[PBEsol+DMFT] Ta5W4Co (P4/mmm): Sommerfeld parameter γ = 16.17 mJ/(mol K²)
[PBEsol+DMFT] Nb₂WTiO₈ (Cmmm, #65): Sommerfeld parameter γ = 17.16 mJ/(mol K²)
[r2SCAN+rVV10] Sn₃AsSCl (P2₁/m, #11): energy above hull (E_hull) = 58 meV atom⁻¹, cohesive energy of the solid = 3.43 eV per atom, Fermi-level density of states = 0.006 per eV per atom, unenhanced Sommerfeld coefficient γ = 0.084 mJ/(mol K²), ρ_calc = 5.27 g/cm3, formation energy per atom including spin-orbit coupling = -0.445 eV per atom
[r2SCAN] Ca₂MgNi₄Ge₃ (P4̄m2, #115): energy above hull (E_hull) = 52 meV atom⁻¹, cohesive energy of the solid = 4.07 eV per atom, Fermi-level density of states = 0.61 per eV per atom, unenhanced Sommerfeld coefficient γ = 14.4 mJ/(mol K²), ρ_calc = 5.59 g/cm3
[r2SCAN+rVV10] SiO₂–Al₂O₃–MgO glass (61.3 mol% SiO₂, 22.7 mol% Al₂O₃, 16 mol% MgO) (remark: a learned potential made the glass): phonon contribution to the entropy at room temperature = 1.72 k_B per atom, ZPE = 96.6 meV atom⁻¹
[r2SCAN] BaRhIn₃ (Cmmm, #65): energy above hull (E_hull) = 56 meV atom⁻¹, cohesive energy of the solid = 3.48 eV per atom, Fermi-level density of states = 0.43 per eV per atom, unenhanced Sommerfeld coefficient γ = 5.05 mJ/(mol K²), ρ_calc = 7.46 g/cm3
[r2SCAN+rVV10] C₇₅H₁₅Si₁₀ glass (2.399 g/cc) (remark: a learned potential made the glass): phonon contribution to the entropy at room temperature = 0.741 k_B per atom, ZPE = 173 meV atom⁻¹
[r2SCAN] V₆CoSn (Pm3̄, #200): energy above hull (E_hull) = 110 meV atom⁻¹, cohesive energy of the solid = 4.55 eV per atom, Fermi-level density of states = 1.10 per eV per atom, unenhanced Sommerfeld coefficient γ = 20.80 mJ/(mol K²), ρ_calc = 7.28 g/cm3, formation energy per atom including spin-orbit coupling = -0.044 eV per atom
[r2SCAN] ThB₄ (P4/mbm, #127): energy above hull (E_hull) = 0.0 meV atom⁻¹, cohesive energy of the solid = 6.79 eV per atom, Fermi-level density of states = 0.21 per eV per atom, unenhanced Sommerfeld coefficient γ = 2.45 mJ/(mol K²), ρ_calc = 8.42 g/cm3, formation energy per atom including spin-orbit coupling = -0.646 eV per atom; vs observed: cohesive energy 6.38 eV per atom (tetragonal, atomization energy from thermochemical data at 298 K), density 8.45 g/cm³ (tetragonal), formation enthalpy -52 kcal/mol (tetragonal, D1e type, 298 K)
[PBEsol+DMFT] Pt₇Ni (Fm3̄m, #225): Sommerfeld parameter γ = 27.976 mJ/(mol K²)
[r2SCAN+rVV10] PdPt5Te12 (C2/m): energy above hull (E_hull) = 16 meV atom⁻¹, cohesive energy of the solid = 4.02 eV per atom, Fermi-level density of states = 0.37 per eV per atom, unenhanced Sommerfeld coefficient γ = 15.8 mJ/(mol K²), ρ_calc = 9.22 g/cm3, formation energy per atom including spin-orbit coupling = -0.378 eV per atom
[r2SCAN] Zr₃Ni₈In (R3m, #160): energy above hull (E_hull) = 32 meV atom⁻¹, cohesive energy of the solid = 5.13 eV per atom, Fermi-level density of states = 0.69 per eV per atom, unenhanced Sommerfeld coefficient γ = 19.4 mJ/(mol K²), ρ_calc = 8.71 g/cm3
[r2SCAN] SrCa₂Rh₆P₆ (Immm, #71): energy above hull (E_hull) = 72 meV atom⁻¹, cohesive energy of the solid = 4.96 eV per atom, Fermi-level density of states = 0.56 per eV per atom, unenhanced Sommerfeld coefficient γ = 19.8 mJ/(mol K²), ρ_calc = 6.36 g/cm3
[PBEsol+DMFT] delafossite PdCoO2 (R-3m), +3.6% shear strain between [11-20] and [1-100]: Sommerfeld parameter γ = 1.400 mJ/(mol K²); vs observed: unstrained PdCoO2 (R-3m): Sommerfeld coefficient 1.28 mJ/(mol K²)
[r2SCAN] SrIr₂Al₉ (I4₁/amd, #141): energy above hull (E_hull) = 24 meV atom⁻¹, cohesive energy of the solid = 4.60 eV per atom, Fermi-level density of states = 0.46 per eV per atom, unenhanced Sommerfeld coefficient γ = 13.0 mJ/(mol K²), ρ_calc = 5.87 g/cm3, formation energy per atom including spin-orbit coupling = -0.565 eV per atom
[PBEsol+DMFT] NiGe3S4 (Pmmm), on the lattice of SnGe3S4: Sommerfeld parameter γ = 27.352 mJ/(mol K²)
[r2SCAN] Zr₂TiPd₃ (Cmmm, #65): energy above hull (E_hull) = 92 meV atom⁻¹, cohesive energy of the solid = 5.29 eV per atom, Fermi-level density of states = 0.70 per eV per atom, unenhanced Sommerfeld coefficient γ = 9.90 mJ/(mol K²), ρ_calc = 8.59 g/cm3
[PBEsol+DMFT] ScZrRuPt (F4̄3m, #216): Sommerfeld parameter γ = 7.212 mJ/(mol K²)
[r2SCAN] La2UPuN4 (P2/m): energy above hull (E_hull) = 0.0 meV atom⁻¹, cohesive energy of the solid = 6.07 eV per atom, Fermi-level density of states = 0.45 per eV per atom, unenhanced Sommerfeld coefficient γ = 8.56 mJ/(mol K²), ρ_calc = 10.33 g/cm3, formation energy per atom including spin-orbit coupling = -1.629 eV per atom
[r2SCAN] Zr₃CoBi (P2₁/m, #11): energy above hull (E_hull) = 56 meV atom⁻¹, cohesive energy of the solid = 5.15 eV per atom, Fermi-level density of states = 0.72 per eV per atom, unenhanced Sommerfeld coefficient γ = 8.45 mJ/(mol K²), ρ_calc = 8.47 g/cm3, formation energy per atom including spin-orbit coupling = -0.319 eV per atom
[r2SCAN] Ag₂ZnGa₃ (C2/m, #12): energy above hull (E_hull) = 78 meV atom⁻¹, cohesive energy of the solid = 2.57 eV per atom, Fermi-level density of states = 0.29 per eV per atom, unenhanced Sommerfeld coefficient γ = 4.02 mJ/(mol K²), ρ_calc = 8.11 g/cm3
[PBEsol+DMFT] FePdAl₂ (P4/mmm, #123), (110) surface, film thickness 6.2 Å: Sommerfeld parameter γ = 21.868 mJ/(mol K²)
[PBEsol+DMFT] Ir₃Ni₂ (R3̄m, #166): Sommerfeld parameter γ = 20.875 mJ/(mol K²)
[r2SCAN] YMg₂GaGe₂ (Pmc2₁, #26): energy above hull (E_hull) = 130 meV atom⁻¹, cohesive energy of the solid = 3.44 eV per atom, Fermi-level density of states = 0.39 per eV per atom, unenhanced Sommerfeld coefficient γ = 5.46 mJ/(mol K²), ρ_calc = 4.80 g/cm3